Ac1 Co1 O3 (Pm-3m, no. 221) | r2SCAN+U | B_0 179 GPa
Ca1 Cr1 O4 (I41/amd, no. 141) | r2SCANh | calculated smallest direct gap 3.235 eV
F4 Li2 Mg1 (Cmmm, no. 65), spin-unpolarized | r2SCAN+rVV10 | mass per unit volume 2.73 g/cm3 | cohesive energy of the solid 4.64 eV/atom
CsCl-type CsI (Pm-3m, no. 221) | PET-OMAD-S (machine-learned potential) (remark: without LO-TO splitting) | top zone-centre optical mode 54 cm⁻¹; vs observed: highest zone-centre phonon 63.71 cm⁻¹ (measured phonon dispersion)
Hf1 S6 Se2 Sn3, 2D form | CHGNet 0.3.0+D3(BJ) (machine-learned potential) (remark: doubtful: the cell and its end members may not have kept one structure) | ΔE_mix vs. isostructural 2D HfSn3Se8 and 2D HfSn3S8 1.281 meV atom⁻¹
Nb1 Rh2 Sn1 (I4/mmm, no. 139) | r²SCAN | formation energy -0.50 eV/atom
chalcopyrite ZnGeAs2 (I-42d, no. 122) | HSE | average volume per atom 22.8 Å³/atom; vs observed: volume 22.40 Å³/atom (diffraction)
Al1 H1 Si1 Sr1 (P3m1, no. 156), -1.5% biaxial strain parallel to (0001) | GGA-PBE | average volume per atom 18.8 Å³/atom
AlB2-type ZrB2 (P6/mmm, no. 191), -0.5% biaxial strain parallel to (10-10) | GGA-PBEsol | intrinsic resistivity at 300 K 4.7 μΩ cm; vs observed: unstrained ZrB2 (AlB2 type, P6/mmm): resistivity 9.2 μΩ cm (293 K)
Ga8 Pt3 U3 (Immm, no. 71) | r²SCAN | mass per unit volume 11.85 g/cm3 | E_compound − E_competing phases 93 meV atom⁻¹ | cohesive energy of the solid 4.59 eV/atom | density of states at the Fermi energy 0.72 per eV per atom
hcp Cd (P63/mmc, no. 194) | PET-OMat-S (machine-learned potential) (remark: without LO-TO splitting) | top zone-centre optical mode 101 cm⁻¹
Cd1 Hg1 S1 Te1 (P3m1, no. 156) | HSE | calculated smallest direct gap 0.394 eV
Na3LaS3 (I4132) | r²SCAN | mass per unit volume 2.55 g/cm3 | cohesive energy of the solid 3.97 eV/atom
CaAl2O(BO3)2 (R32) | r2SCAN+rVV10, averaged at 300 K | mean hole effective mass m_h* 7.28 mₑ
Pt2Te3Se (P-3m1) | HSE | calculated VBM–CBM gap 0.00 eV
RbCuCl2 (C2/m) | HSE | calculated VBM–CBM gap 4.48 eV
GeSi3C4 (Amm2) | PBE+D3 | calculated VBM–CBM gap 1.39 eV
Mo1 Na2 O4 (Fd-3m, no. 227) | AM05 | average volume per atom 13.8 Å³/atom; vs observed: volume 13.50 Å³/atom (298 K, diffraction)
Al1 La1 O5 Sr2 (Fmmm, no. 69) | r²SCAN | mass per unit volume 5.42 g/cm3 | E_compound − E_competing phases 21 meV atom⁻¹ | cohesive energy of the solid 6.13 eV/atom
B2 Mg1 O4 (P21/c, no. 14), gap: G0W0 | the Bethe-Salpeter equation (on r2SCAN's bands, from G0W0's gap) | calculated excitation energy of the lowest bright exciton (using the G0W0 quasiparticle gap) 8.93 eV
Lu1 S2 Sc1 (P4/mmm, no. 123) | r²SCAN | magnetization M 0.00 μB per atom
ZnTeO4 (P2/c) | GGA-PBEsol | B_0 141 GPa
fcc Ag | GGA-PBEsol | maximum zone-centre phonon frequency ω_max of the modelled cell 177.2 cm⁻¹ | isotropic Poisson ratio (VRH) 0.365 | longitudinal sound velocity v_l (polycrystalline) 3.965 km/s | polycrystalline transverse sound velocity 1.830 km/s | θ_D from the mean sound velocity 240.3 K; vs observed: Poisson's ratio 0.37 (fcc, annealed), longitudinal speed of sound 3600 m/s (typical value), transverse speed of sound 1610 m/s (298 K), Debye temperature 216 K (single crystal, from elastic constants, from literature single-crystal elastic constants)
Au1 Cu1 Pd2 Sn1 (P3m1, no. 156) | PET-MAD-S 1.6 (machine-learned potential) (remark: without LO-TO splitting) | top zone-centre optical mode 215 cm⁻¹